Computed values

compound & symmetry & system & theory & remark & average volume per atom [Å^3/atom] & lab value \\
\hline
MgIn$_4$SnS$_8$ & R3m & - & r2SCAN & - & 23.7 & - \\
Ca2Zn7Ga & P-4m2 & - & r2SCAN & - & 18.6 & - \\
fluorine (F) & Fmmm & under 1 GPa & HSE06+D3 & doubtful: two programs disagree under rVV10 & 14.3 & - \\
KCuGaBO$_4$ & I$\bar{4}$ & - & MS1 & - & 11.0 & - \\
Mg$_5$PdZn & P4/mmm & - & SG4 & - & 19.8 & - \\
Ga$_4$NP$_2$As & I$\bar{4}$2m & - & PET-OMAD-S+D3(BJ) (machine-learned potential) & - & 17.5 & - \\
RbNpSe$_2$ & R$\bar{3}$m & - & r2SCAN+rVV10 & - & 32.0 & - \\
BaSr$_2$H$_6$ & Immm & - & r2SCAN & - & 18.1 & - \\
Ba3Ta4MoO15 & P4/mbm & - & r2SCAN+U & - & 13.8 & - \\
Ag$_2$CdSiS$_2$Se$_2$ & C2 & - & PET-MAD-S 1.6 (machine-learned potential) & - & 23.8 & - \\
LaCoRuGe$_2$ & I$\bar{4}$m2 & - & r2SCAN & - & 18.0 & - \\
TiAg2Al5 & I4/mmm & - & PBEsol & - & 15.8 & - \\
L21 VNi$_2$Al & - & - & HISS & - & 11.7 & - \\
Ta$_8$Co$_2$AlGa & P422 & -2% biaxial strain parallel to (001) & r2SCAN & - & 15.8 & - \\
MgRh$_6$Zn$_5$ & Immm & - & r2SCAN & - & 13.5 & - \\
CaYZn$_2$Ga$_4$ & Amm2 & - & r2SCAN & - & 18.9 & - \\
cesium hydrosulfide (CsHS) & I4mm & - & LDA & - & 29.5 & - \\
YFeGeSi & Cmcm & - & r2SCAN & - & 17.5 & - \\
Ba$_3$Ge$_2$Si$_2$ & Immm & +2.25% biaxial strain parallel to (001) & PBEsol & - & 29.4 & - \\
RbCeZnTe$_3$ & Cmcm & - & r2SCAN+rVV10 & - & 35.7 & - \\
MgZn$_3$Se$_4$ & P$\bar{4}$3m & - & HSE06 & - & 23.9 & - \\
PbCuSbTe$_3$ & P2$_1$/m & - & r2SCAN & - & 30.5 & - \\
Ti4AlN3 & P63/mmc & +3% biaxial strain in the (10-10) plane & HSE12s & - & 11.5 & unstrained Ti4AlN3 (P63/mmc): volume 11.33 Å³/atom (diffraction) \\
Ti$_3$MoAl$_2$ & P$\bar{3}$m1 & - & r2SCAN+SOC & - & 15.9 & - \\
Cs$_2$YbCl$_4$ & I4/mmm & - & HSE06 & doubtful & 37.1 & - \\
PtSi$_2$ & Pnnm & - & LDA & - & 15.5 & - \\
ScInGaAlS$_6$ & R3 & - & PBEsol & - & 19.4 & - \\
AlB$_3$N$_3$As & R3m & - & AM05 & - & 8.8 & - \\
Ba$_2$CaBiO$_6$ & R$\bar{3}$ & - & r2SCAN+D3(BJ) & - & 16.0 & - \\
Pd$_2$Ni$_{13}$ & P$\bar{1}$ & - & r2SCAN & - & 11.2 & - \\
RbPtO$_6$Cl & P312 & - & PBEsol & - & 14.5 & - \\
Rb$_2$MgHgF$_6$ & Fm$\bar{3}$m & - & LDA & - & 14.8 & - \\